Simulation summary

| crystal | symmetry | system | theory | remark | result | experiment |
|---|---|---|---|---|---|---|
| rhombohedral germanium(II) telluride | - | (0001) in-plane biaxial strain of +0.75% | PBEsol | - | shear modulus (Hill average) 31.16 GPa; Young's modulus (Hill average) 75.18 GPa; elastic constant C11 102.8 GPa; elastic constant C12 17.13 GPa; elastic constant C13 24.95 GPa | unstrained GeTe (R3m): shear modulus 23.4 GPa (ultrasonic pulse-echo time of flight); unstrained GeTe (rhombohedral, R3m): Young's modulus 58.5 GPa (ceramic, 300 K, derived from ultrasonic sound velocities) |
| Pt₄O₄SeS₃ | No. 156 | - | LDA | doubtful: it includes the strain energy of another functional's geometry | formation energy -0.55 eV/atom | - |
| Na2AuAs | Cmcm | - | r²SCAN | - | calculated Kane energy of the transition across the least direct gap 0.70 eV | - |
| Bi₂InSbS₂Te₄ | No. 6 | two-dimensional structure, 3 layers thick | PBE+D3(BJ) | - | cleavage energy 0.42 J/m2 | - |
| CaF2-type cobalt disilicide | - | (111) face, 9.2 Å thick | PBE | - | work function 5.21 eV | CoSi2 (Fm-3m): work function 4.55 eV (polycrystal) |
| Bi₄O₇ | No. 62 | - | r²SCAN+rVV10 | without LO-TO splitting | highest zone-center phonon 652 cm-1 | - |
| SnCuO₂ | No. 99 | two-dimensional structure, 2 layers thick | rVV10 | - | cleavage energy 0.41 J/m2 | - |
| ordered Ta₀.₅Nb₀.₅N | No. 36 | Hf substituting for Ta (Hf_Ta), 1 in every 8 substituted | vdW-DF-cx | doubtful: it includes the strain energy of another functional's geometry | substitution energy -0.44 eV | - |
| CaZnSn | F-43m | - | HSE06 | - | magnetic moment 0.00 μB/atom | - |
| D019 Mg₀.₇₅Cd₀.₂₅ | - | - | r²SCAN | - | magnetic moment 0.00 μB/atom | - |
| Li4Ni3Fe4O11 | Cm | - | r²SCAN+U | - | magnetic moment 0.00 μB/atom | - |
| gallium monophosphide | - | (001) in-plane biaxial strain of +0.8% | PBEsol | - | volume 20.2 Å³/atom | unstrained GaP (F-43m): volume 20.24 Å³/atom (diffraction) |